Computed values

HSEsol run on LiCuBr2 in Pmn21, (100) surface, 4.0 Å film finished: surface electron affinity = 2.43 eV
the Bethe-Salpeter equation (on r²SCAN's bands) run on Na3HTe in P6_3/mmc, No. 194 finished: binding energy of the lowest singlet exciton by the Bethe-Salpeter equation = 0.332 eV, height of the first bright exciton above the lowest singlet = 25 meV, total oscillator strength of the first bright exciton = 5.02 per nm³, height of the lowest singlet exciton above the lowest triplet = 231.8 meV
DFT-PBEsol run on B11 ZrAg, +3.6% [110] uniaxial strain finished: electron-phonon coupling constant λ = 0.279, electrons' mean free path at 300 K = 8.458 nm
DFT (r2SCAN) run on KNa3Mg4F12 in Im-3, No. 204 finished: net moment = 0.00 μB per atom
DD-r²SCANH with spin-orbit coupling run on sulvanite Cu3VS4 in P-43m, No. 215 finished: calculated band gap = 2.12 eV [measured: optical gap = 1.3 eV (at an unstated temperature, by infrared absorption)]
DFT (r2SCAN) run on AgCd(NO2)3 in C2 finished: energy of formation = -0.32 eV per atom
HSE06+D3 run on LiMgGa3As4 in P6_3mc, No. 186 finished: volume = 20.9 Å³ per atom
G0W0 from r²SCAN run on BaSrHf2O6 in Cmcm, No. 63 finished: least direct gap by G0W0 from r2SCAN = 6.05 eV, excess of the least direct gap over the band gap by G0W0 from r2SCAN = 0.04 eV
DFT (r2SCAN) run on Li3MgTaO5 in Cm, No. 8 finished: calculated least direct gap = 4.48 eV
r²SCAN run on WSe2 doped to 10^19.5 cm⁻³ with niobium, grown at 1000 °C in 10^−3.5 bar of hydrogen with the anion chemical potential a fraction 0.3 of the way from the anion-poor to the anion-rich limit, and subsequently annealed at 425 °C (remark: in holes, at the solubility limit) finished: log10 of the doping limit per cm³ = 21.02
PET-MAD-S 1.6+D3(BJ) (machine-learned potential) run on BiSbSe3 in R3m, sheet, 2 layers finished: cleavage energy = 0.37 J/m²
r²SCAN+rVV10 run on NaTlSe2 in I4/mcm, No. 140 finished: density = 6.26 g/cm³, cohesive energy = 2.89 eV/atom